Simulation summary

Task: estimate the HSE12+SOC result for SnBaS₃ (C2/m).
Answer: calculated band gap 3.19 eV

Q: What does r2SCAN give for rhombohedral NaAsF₆ (R3̄)?
A: The electron density of states mass is 0.96 m_e, the effective density of conduction states at 300 K is 2.4e+19 per cm³, the distance to the next conduction band is 4.62 eV and the distance to the next valence band is 0.00 eV.

Task: estimate the r2SCAN result for Ca2Au3In6 (P-62m).
Answer: shear modulus 19.0 GPa, Young's modulus 51.8 GPa, Poisson ratio 0.36, density 8.21 g/cm³, hydrostatic bulk modulus 61.7 GPa and universal anisotropy index 0.22

Task: estimate the PBEsol result for Ni₂B (I4/mcm).
Answer: bulk modulus 280 GPa
Experimentally, Ni2B (I4/mcm) has a bulk modulus of 236.8 GPa (powder, high-pressure X-ray diffraction).

Task: estimate the r2SCAN result for long-period superstructure epsilon-SnCu₃.
Answer: vibrational free energy (50 K) 24 meV/atom, vibrational free energy (100 K) 19 meV/atom, vibrational free energy (200 K) -4 meV/atom, vibrational free energy (298 K) -39 meV/atom, vibrational free energy (600 K) -188 meV/atom and vibrational free energy (1000 K) -447 meV/atom

Task: estimate the r²SCAN+U result for melilite CoSr₂Si₂O₇ (at 600 K).
Answer: cubic forces at classical thermal displacements percent of harmonic 20, four phonon percent of heat carrying phonons scattering 20 and tunnelling percent of conductivity 41

Task: estimate the r2SCAN result for Ga₂PdLu (Cmcm).
Answer: reflectance (450 nm) 49 %, reflectance (550 nm) 54 %, reflectance (633 nm) 55 % and reflectance (650 nm) 55 %

Task: estimate the revTPSS result for GeSc₂Te₄ (R3m) (remark: doubtful: it includes the strain energy of another functional's geometry).
Answer: energy of formation -0.90 eV/atom

Task: estimate the r²SCAN+rVV10 result for Ba₅Sb₈S₁₇ (C2/c).
Answer: mean electron mass 0.91 m_e

Task: estimate the r2SCAN result for Ti₅CSb₃ (P6₃/mcm).
Answer: interband ε2 (0.5 eV) 67, interband ε2 (0.75 eV) 40, interband ε2 (1 eV) 34, interband ε2 (1.25 eV) 26, interband ε2 (1.5 eV) 22 and interband ε2 (2 eV) 20

Q: What does r2SCAN give for berthierite (FeSb₂S₄) (Pnma)?
A: The hole mass (along b) is 18 m_e, the hole mass (along c) is 19 m_e and the hole mass (along a) is 29 m_e.

Q: What does HSE06 give for AlGa₅Os₂ (Cmm2) (temperature: 300)?
A: The lattice thermal conductivity in its best direction at 300 K by the Boltzmann equation in HSE06 is 7.46 W/(m K), the mean lattice thermal conductivity with one isotope of each element at 300 K by the Boltzmann equation in HSE06 is 6.81 W/(m K), the share of the heat-carrying phonons' scattering that is by four-phonon collisions at 300 K by the Boltzmann equation in HSE06 is 3.9 %, the free path beyond which half of the heat is carried at 300 K by the Boltzmann equation in HSE06 is 83.6 nm, the lattice thermal conductivity along a at 300 K by the Boltzmann equation in HSE06 is 7.08 W/(m K) and the lattice thermal conductivity along b at 300 K by the Boltzmann equation in HSE06 is 7.46 W/(m K).

Q: What does HISS give for a Tl₂NaKO₂(010) slab (Cm) (3.5 Å film)?
A: The surface ionization energy is 3.99 eV.

Task: estimate the vdW-DF2 result for Ag (Fm-3m).
Answer: lattice constant a 4.323 Å
Measurements on Ag (Fm-3m) find a = 4.09 Å (fcc, in calcined multiphase oxide composite powder, XRD Rietveld refinement).

Task: estimate the HSE06 result for InLi₂Ce (P4/mmm) (remark: doubtful: it includes the strain energy of another functional's geometry).
Answer: energy of formation -0.05 eV/atom

Task: estimate the r²SCAN+rVV10 result for CrPSe₄ (C2/m).
Answer: net moment 0.00 μB/atom